First-principles data

DFT (PBEsol) run on wurtzite BAs (P6₃mc, No. 186) finished: lowest zone-centre optic mode frequency (negative when imaginary) = 130.4 1/cm, mean phonon thermal conductivity κph at a temperature of 300 K = 909.3 W/mK, κph(300 K) perpendicular to the c axis = 983.1 W/mK, c-axis κ_lat at 300 K = 761.7 W/mK, average κL at 300 K (isotopically pure) = 1030 W/mK [measured: BAs (cubic, F-43m): thermal conductivity = 1300 W/(m K); BAs (zincblende, F-43m): thermal conductivity = 1000 W/(m K) (single crystal, grown by CVT with NH4I), thermal conductivity = 1180 W/(m K) (single crystal, 298 K, isotopically pure 11B, highest of many spots, time-domain thermoreflectance)]
DFT (PBE) run on GaNiFe₂ (Imma, No. 74) finished: heat of formation = -0.2 eV per atom
r2SCAN+rVV10 run on EuSO₄ (P4/n, No. 85) finished: cell volume per atom = 12 Å^3/atom
r2SCAN+U run on CoI₂ (I4̄, No. 82) finished: maximum on-site magnetic moment = 2.59 Bohr magnetons, saturation magnetization = 0.00 T, energetic preference for ferromagnetism over the lowest-lying alternative ordering = -22.4 meV per magnetic atom
DFT (r2SCAN) run on Zn₃Y₂P₄ (P3m1, No. 156) finished: heat of formation = -1.0 eV per atom
PW91+SOC run on Hf5NbC3N3 (P3m1), +1% biaxial strain in the (0001) plane finished: calculated Eg = 0.0 eV
PET-OMAD-S (machine-learned potential) run on HfMoN2 (P-6m2) (remark: without LO-TO splitting) finished: highest Γ-point phonon frequency = 575 1/cm
DFT (r2SCAN) run on Fe₂Zn₂K₃S₆ (C2/m, No. 12) finished: maximum on-site magnetic moment = 3.48 Bohr magnetons, saturation magnetization = 0.00 T, energetic preference for ferromagnetism over the lowest-lying alternative ordering = -13 meV per magnetic atom
r2SCAN+rVV10 run on Y₂GeI₂ (R3̄m, No. 166) finished: net spin moment = 0.0 Bohr magnetons per atom
hybrid DFT (HSE06) run on CaZnNCl (P-3m1) finished: net spin moment = 0.0 Bohr magnetons per atom
r2SCAN+D4 run on BN (Immm, No. 71) (remark: without LO-TO splitting) finished: highest Γ-point phonon frequency = 1526 1/cm [measured: BN (hexagonal, AA' stacking, P63/mmc): highest zone-centre phonon = 1366 cm⁻¹ (Raman spectroscopy)]
DFT (PBEsol) run on rhombohedral GeTe, -1.6% biaxial strain in the (0001) plane finished: calculated Eg = 0.2 eV [measured: unstrained GeTe (R3m): optical gap = 0.5 eV]
r2SCAN+rVV10 run on Na4CuAuSb2 (C2/m) finished: calculated density = 5.08 g/cm3, formation energy ΔEcp relative to the most competing phases = 8 meV per atom, atomization energy per atom = 2.70 eV per atom
r2SCAN+rVV10 run on BiSeI (P3m1) finished: calculated density = 6.63 g/cm3, formation energy ΔEcp relative to the most competing phases = 9 meV per atom, atomization energy per atom = 2.72 eV per atom [measured: BiSeI (Pnma): density = 7.16 g/cm³ (298 K, X-ray)]
DFT (r2SCAN) run on Ba₂SiH (Pmn2₁, No. 31) finished: heat of formation = -0.4 eV per atom
r2SCAN+rVV10 run on TcCl₃ (R3̄m, No. 166) finished: maximum on-site magnetic moment = 0.87 Bohr magnetons, saturation magnetization = 0.00 T, energetic preference for ferromagnetism over the lowest-lying alternative ordering = -25 meV per magnetic atom
r2SCAN+D4 run on antifluorite Rb₂Se (remark: doubtful) finished: hole conductivity effective mass (directional harmonic mean) = 2.648 m0
DFT (r2SCAN) run on Li5Ga4 (P-3m1) finished: charge-current spin polarization Pj (majority spin positive) = 0.0 %
r2SCAN+rVV10 run on ZnBr₃Cl (P3₁12, No. 151) finished: calculated density = 3.66 g/cm3, atomization energy per atom = 2.15 eV per atom
r2SCAN+rVV10 run on MoP₃S₂ (P3̄m1, No. 164) finished: calculated Eg = 0.7 eV
hybrid DFT (HSE06) run on alpha-ZnP2 (P43212) finished: calculated Eg = 2.1 eV [measured: band gap = 2.1 eV (single crystal, indirect gap)]
DFT (PBEsol) run on B2 AgY finished: calculated density = 7.103 g/cm3, average nearest-neighbor distance ⟨dNN⟩ = 3.103 Å, length of lattice vector a = 3.583 Å, mean distance d_avg of the 8 nearest atoms from the Ag site = 3.103 Å [measured: a = 3.62 Å (CsCl type, 298 K)]
rSCAN run on In2GaAlO6 (Cm), +2.25% uniaxial strain along [010] finished: calculated Eg = 2.5 eV
HSEsol run on NbNaSe₂ (P6₃/mmc, No. 194) finished: calculated minimum direct band gap = 1.70 eV, calculated density = 5.78 g/cm3, formation energy ΔEcp relative to the most competing phases = -43 meV per atom
Boltzmann equation in PET-MAD, on a structure that the potential relaxed and DFT didn't run on TlLa2CuSe4 (Cmcm), temperature: 300 finished: κC/(κP + κC) at 300 K (phonon BTE, ML potential) = 24 %, relative contribution of four-phonon processes to the scattering of heat-carrying modes at 300 K, from the Boltzmann transport equation with a machine-learned potential = 24 %, thermal-conductivity-weighted median phonon mean free path at 300 K from the BTE with a machine-learning interatomic potential = 2.9 nm
linear response in PBEsol run on LaSi₂ (P6/mmm, No. 191) finished: electron-phonon mass enhancement parameter λ = 0.94
DFT (r2SCAN) run on Ba2CuReO6 (Imm2), no spin finished: heat of formation = -2.3 eV per atom
r2SCAN+rVV10 run on Hg₃Cs₂Te₄ (Pbcn, No. 60) finished: bulk modulus B = 19 GPa
DFT (PBEsol) run on Al₂CuRh (P3m1, No. 156) finished: cell volume per atom = 14 Å^3/atom
r2SCAN+rVV10 run on ThMn2C (P4/nmm) finished: calculated density = 8.64 g/cm3, atomization energy per atom = 5.43 eV per atom, density of states at the Fermi energy = 0.428 per eV per atom
DFT (PBEsol) run on ordered Zr₀.₅Ti₀.₅O₂ (P2₁/m, No. 11) finished: static relative permittivity = 11 [measured: Zr0.5Ti0.5O2 (Pbcn): static permittivity = 42 (microwave range)]
DFT (r2SCAN) run on AcPd3 (R-3m) finished: electrical resistivity of a square nanowire 8 nm wide at 300 K (r2SCAN) = 66.0 μΩ·cm